* CaF2-type NiSi₂, -0.75% uniaxial deformation along [001]: r2SCAN meta-GGA atomic volume 13.0 Å3/atom; vs observed: unstrained NiSi2 (Fm-3m): volume 13.17 Å³/atom (diffraction)
* Na₂TlAg₃S₃ (P2₁/m): HSE06 hybrid DFT calculated minimum direct band gap 2.02 eV
* CoBrCl (I212121): r2SCAN+U calculated energy gap 3.20 eV
* MgZnTe₂ (P6₃mc): PET-OMAD-S+D3(BJ) (machine-learned potential) average lattice thermal conductivity at 300 K 6.210 W/m-K, 300 K lattice thermal conductivity (LTC) transverse to the c axis 6.637 W/m-K, κph ∥ c at 300 K 5.356 W/m-K, average lattice thermal conductivity of the isotopically pure crystal at 300 K 6.397 W/m-K